Formula, Symmetry, System, Functional, Remark, Result, observed
ilmenite-type LiNbO3, "R-3, #148", substitutional F impurity at the O site (FO), r2SCAN with HSE06 band edges, -, zero-phonon line for hole capture in charge state 0 4.07 eV; relaxation energy for hole capture in charge state 0 1.26 eV; mean phonon energy E_ph for capture of a hole by the 0 charge state 64 meV; Huang–Rhys factor (lower bound) for hole capture in the 0 charge state 19.6; luminescence peak if a centre of charge 0 captures a hole radiatively 2.81 eV, -
Tl3CeNp3S8, "R-3m, #166", -, r2SCAN+rVV10, -, modulus of the Ce atomic spin moment with SO coupling 0.84 μ_B; modulus of the Np atomic spin moment with SO coupling 3.29 μ_B; net spin magnetic moment including spin–orbit interaction 11.57 μB per formula unit, -
TlPbBiS3, P21/m, -, r2SCAN+rVV10, -, electron effective mass m_e* along the b direction 0.19 mₑ; electron m* at 7° relative to the a–b plane normal 0.21 mₑ; conduction-band effective mass at 7° from the a axis 0.30 mₑ, -
Hf2Pt3, "I4/mmm, #139", (116)-oriented surface, r2SCAN, -, work function 3.83 eV, -
Tl(0001) deposited on B-type pentoxide-structured Ta2O5(111), -, -, r2SCAN+rVV10, this method failed a lab check: a work of adhesion's change between two substrates, work of separation 0.49 J m⁻²; work of adhesion (capped at twice the metal surface energy) 0.49 J m⁻²; Young's contact angle 88 °, -
CuSI, "C2/m, #12", -, r2SCAN+rVV10, -, density of states at the Fermi level with spin-orbit coupling 0.46 per eV per atom, -
TaV5Mo4, "P4/mmm, #123", -, r2SCAN, -, real relative permittivity (n² − k²) at 633 nm 0.08; dielectric loss factor ε″ at 633 nm wavelength 27, -
monoclinic Sm2SiO4Te, -, -, r2SCAN, -, ⟨V_Bader⟩(Sm) 16.6 Å^3; ⟨V_Bader⟩(Si) 2.7 Å^3; ⟨V_Bader⟩(O) 13.9 Å^3; ⟨V_Bader⟩(Te) 42.4 Å^3, -
ZrS2, "P63mc, #186", -, HSE06, -, computed band gap 1.78 eV, "ZrS2 (1T octahedral layered, P-3m1): band gap 1.68 eV"
Ba2Au4Ga3Sn, P-4m2, -, r2SCAN, -, R at λ = 450 nm 61 %; R at λ = 550 nm 66 %; R at λ = 633 nm 67 %; R at λ = 650 nm 66 %, -
FeCo, "Cmmm, #65", -, r2SCAN, -, magnetic moment 2.35 μB/atom, FeCo (Pm-3m): saturation moment per atom 2.5 μB (0 K)
FrOsCl6, "C2/c, #15", -, r2SCAN+rVV10 shifted to the HSE06 gap, -, "computed absorption onset energy minus bandgap 0.09 eV; E_onset (direct absorption, α = 10/μm) 2.50 eV; absorption coefficient at 589 nm from direct transitions 0.00 per μm; ideal solar conversion efficiency of a 0.5 micron thick PV cell without phonon-assisted absorption 15.2 %", -